Laboratory data

[measured] LaPtGe (tetragonal LaPtSi-type, ordered ternary variant of alpha-ThSi2, I41md, Z = 4, 300 K, powder XRD): conventional cell volume = 272.3 Å³
[measured] Dy(OH)3 (hexagonal, P63/m, 14 atoms per cell): conventional cell volume = 120.8 Å³
[measured] Cu (Fm-3m, 4 atoms per cell, 293 K): conventional cell volume = 47.44 Å³
[measured] ScSbNi (MgAgAs type (half-Heusler), F-43m, Z = 4): conventional cell volume = 223.1 Å³
[measured] LiGaSi2O6 (C2/c, 40 atoms per cell, 303 K, diffraction): conventional cell volume = 404.9 Å³
[measured] ScClO (Pmmn, Z = 2): conventional cell volume = 112.1 Å³
[measured] Ba2ZnWO6 (Fm-3m, 40 atoms per cell): conventional cell volume = 534.6 Å³
[measured] TbFeO3 (orthorhombic perovskite, Pnma, 20 atoms per cell, single crystal, 300 K, Pbnm setting, x-ray diffraction): conventional cell volume = 228.3 Å³
[measured] CrCl3 (rhombohedral, R-3, Z = 6, single crystal, hexagonal axes, below 240 K transition, X-ray diffraction): conventional cell volume = 530 Å³
[measured] MgMnGe (P4/nmm, 6 atoms per cell, diffraction): conventional cell volume = 103.3 Å³
[measured] Sc2Co (CuAl2 type, I4/mcm, Z = 4): conventional cell volume = 228.2 Å³
[measured] CuH7C4SN2Cl (P21/c, Z = 4, 296 K, diffraction): conventional cell volume = 753.6 Å³
[measured] CaH2 (Pnma, 12 atoms per cell, powder X-ray diffraction): conventional cell volume = 145.3 Å³
[measured] UInAu2 (Heusler-type ordered CsCl-type, Fm-3m, 16 atoms per cell, 300 K, cubic, doubled Heusler-type cell, X-ray diffraction): conventional cell volume = 338.5 Å³
[measured] LiCoPO4 (Pnma, 28 atoms per cell, 300 K, diffraction): conventional cell volume = 283.2 Å³
[measured] GdPb3 (Pm-3m, 4 atoms per cell, diffraction): conventional cell volume = 112.5 Å³
[measured] CoO (Fm-3m, Z = 4, diffraction): conventional cell volume = 77.47 Å³
[measured] CaGe2O5 (Pbam, Z = 4, single crystal, 298 K, single-crystal X-ray diffraction): conventional cell volume = 345.2 Å³
[measured] Cs2TiP2O8 (Pnma, 52 atoms per cell, 293 K, diffraction): conventional cell volume = 925.7 Å³
[measured] Bi2O3 (P-4b2, 20 atoms per cell, diffraction): conventional cell volume = 337.3 Å³
[measured] Sr2ZnGe2S6O (P-421m, 24 atoms per cell, 293 K, diffraction): conventional cell volume = 550.1 Å³
[measured] LuCuSi (P63/mmc, 6 atoms per cell, diffraction): conventional cell volume = 104 Å³
[measured] Co2Hf (C15, Fd-3m, Z = 8, 298 K): conventional cell volume = 327.9 Å³
[measured] SrTiO3 (cubic perovskite, Pm-3m, 5 atoms per cell): conventional cell volume = 59.18 Å³